With GGA-PBEsol, we obtain for zinc-blende CdS (+1.5% biaxial strain in the (001) plane) (remark: doubtful) a relative permittivity εr (electronic contribution, averaged over directions) of 6.474, an orientation-averaged phonon thermal conductivity at 300 K of 16.27 W/(m K), a κL perpendicular to c at 300 K of 16.64 W/(m K), a c-axis lattice thermal conductivity at 300 K of 15.51 W/(m K), an orientation-averaged phonon thermal conductivity at 300 K for isotopically pure material of 17.17 W/(m K) and a mean long-wavelength refractive index of 2.544. Experiment gives unstrained CdS (P63mc) a thermal conductivity of 20 W/(m K) (283 K, handbook value). Experiment gives unstrained CdS (greenockite, P63mc) a thermal conductivity of 14 W/(m K) (in the basal plane). Experiment gives unstrained CdS (hawleyite, F-43m) a refractive index of 2.5 (at 589 nm). Experiment gives unstrained CdS (phase not stated) a thermal conductivity of 0.2 W/(cm K) (along c, 300 K, lattice part). Experiment gives unstrained CdS (zincblende, F-43m) an electronic permittivity of 5.27. Calculations on BaSrTi2O6 (Pmm2) (at 6 GPa) with GGA-PBEsol yield a relative permittivity εr (electronic contribution, averaged over directions) of 6.476 and a mean long-wavelength refractive index of 2.545. In experiments on Ba0.5Sr0.5TiO3 (alloy, Pm-3m), the electronic permittivity is 5.48 (298 K, square of refractive index, film deposited at 50% OMR, refractive index squared) and the refractive index is 2.45 (film, at 470 nm, 298 K). Calculations on Sr2ClF3 (Pn-3m) with GGA-PBEsol yield a relative permittivity εr (electronic contribution, averaged over directions) of 2.491, a mean long-wavelength refractive index of 1.578 and a birefringence n∥ − n⊥ relative to the optic axis of 0.000. With GGA-PBE, we obtain for K3LiBr4 (Pm-3m) a relative permittivity εr (electronic contribution, averaged over directions) of 2.631, a mean long-wavelength refractive index of 1.622 and a birefringence n∥ − n⊥ relative to the optic axis of 0.000.